crystal, space group, system, theory, remark, result, experimental value
C8H16LiNO, P-1, -, r2SCAN+rVV10 shifted to the HSE06 gap, -, refractive index at long wavelengths 1.63; electronic permittivity 2.65; refractive index at 589 nm 1.66; birefringence at long wavelengths 0.157; birefringence at 589 nm 0.196; Abbe number 25, -
Fe1 Mn2 V1, F-43m, -, r2SCAN + SOC, -, "orbital moments (spins along a, V) -0.023 μB; orbital moments (spins along a, Fe) 0.043 μB", -
Al3 In2 N5, R3m, -, DFT-r2SCAN, -, density 5.090 g/cm³; mean distance to the nearest neighbour 1.947 Å; lattice constant a 3.257 Å; lattice constant c 40.56 Å; mean distance from the Al site to its 4 nearest neighbours 1.946 Å, -
Au3 Mg5, P6_3/mcm, -, DFT-r2SCAN, -, states at the Fermi level 0.36 per eV per atom, -
MoP, Cmcm, -, DFT-r2SCAN, -, volume 14.0 Å³ per atom, MoP (P-6m2): volume 14.35 Å³/atom (diffraction)
Hf1 Ti1 Zr1, P6_3/mmc, -, DFT-r2SCAN, -, plasma frequency 2.99 eV; rms Fermi velocity 3.11 ×10⁵ m/s; resistivity times mean free path 18.4 ×10⁻¹⁶ Ω m², -
F3 Ge1 K1, -, "(100) slab, with a thickness of about 14 Å, orientation given in the ordered crystal's own axes", DFT-PBEsol, -, ionization potential 5.22 eV, -
Mg2Mo3O8, P63mc, -, r2SCAN+U, -, shear modulus 84.5 GPa; Young's modulus 219 GPa; Poisson ratio 0.30; density 5.41 g/cm³; hydrostatic bulk modulus 175 GPa; universal anisotropy index 0.50, -
Co4 Mn1 Sn6, Cm, -, DFT-r2SCAN, -, mean Bader charge (Mn) 0.71 e; mean Bader charge (Co) -0.48 e; mean Bader charge (Sn) 0.20 e, -
O4 Sn2 Ti1, P4_2/mbc, O self-interstitial, DFT-HSE06, further charges may be stable, transition level above valence band (0/-2) 1.14 eV; transition level below conduction band (0/-2) 0.81 eV, -
F6 Ge1 Mn1, P2_1/c, -, DFT-HSE06, -, calculated band gap 5.17 eV, -
Ba1 Pd1 Sn1, P2_1/c, -, DFT-r2SCAN, -, states at Fermi level with spin-orbit coupling 0.23 per eV per atom, -